Crystal, Symmetry, System, Method, Remark, Result, observed
C15 Co2Ti, Fd-3m, biaxially strained by +3% in the (110) plane, DFT-r2SCAN, -, frequency of the lowest Γ-point optical mode (negative values denote imaginary frequencies) -71.94 1/cm, -
AgGeInTe4, I-4, -, r2SCAN+rVV10 and r2SCAN, signs depend on the cell's orientation, "piezoelectric polarisation per unit strain, e14 0.09 C/m2; piezoelectric polarisation per unit strain, e15 0.13 C/m2; piezoelectric polarisation per unit strain, e31 0.09 C/m2; piezoelectric polarisation per unit strain, e36 0.05 C/m2", -
C3H5N3O4S, P-1, -, r2SCAN+rVV10, -, NN H–N separation 1.01 Å; NN C–H separation 1.09 Å; NN C–O separation 1.21 Å; NN C–N separation 1.31 Å; NN O–N separation 1.42 Å; NN O–S separation 1.43 Å, -
C16H12Cl2OS, P2_1, -, r2SCAN+rVV10, -, "m*h,b 1.8 m_0; mh* along c 2.0 m_0", -
melt-quenched amorphous Si47H29N18C6 (2.487 g/cc), -, -, r2SCAN+rVV10, a learned potential made the glass, system pressure 7.6 GPa, -
Cu2GeMnSe4, Pmn2_1, -, DFT-r2SCAN, -, calculated bandgap 0.58 eV, band gap = 1.48 eV
LaAgOSe, P4/nmm, -, DFT-r2SCAN, -, K/μ 2.04; longitudinal speed of sound 4.16 km s⁻¹; transverse sound velocity 2.26 km s⁻¹; mean acoustic wave velocity 2.53 km s⁻¹; θD 277 K; minimum phonon thermal conductivity 0.65 W/(m·K), -
CuIn3La3Pd2, P-62m, -, PET-OMAD-S (machine-learned potential), -, G_Hill 32.12 GPa; Hill-averaged Young's modulus 84.82 GPa; elastic constant C11 112.1 GPa; elastic constant C12 56.52 GPa; elastic constant C13 66.97 GPa; elastic constant C33 103.4 GPa, -
ZrO(SeO3), Pnma, -, DFT-r2SCAN, -, magnetic moment per atom 0.00 Bohr magnetons per atom, -
Na(100)/NbIr3(100), -, -, r2SCAN+rVV10, -, W_sep 1.95 J/m2; minimum distance across the interface d_min 2.86 Å; contact potential difference Φ(Na) − Φ(NbIr3) -2.34 eV, -
GdAt3, R-3, -, r2SCAN+rVV10, -, volume per atom 45.7 Å³/atom, -
Zr3Zn4Al2, C2/m, -, DFT-r2SCAN, -, bare plasma frequency ωpl 3.55 eV; RMS Fermi velocity 4.43 ×10⁵ m/s; interconnect figure of merit ρλ 18.4 ×10⁻¹⁶ Ω m²; smallest intraband plasma frequency 2.78 eV; maximum plasma energy ħω_p 4.62 eV; ρ × λ (best axis) 12.3 ×10⁻¹⁶ Ω m², -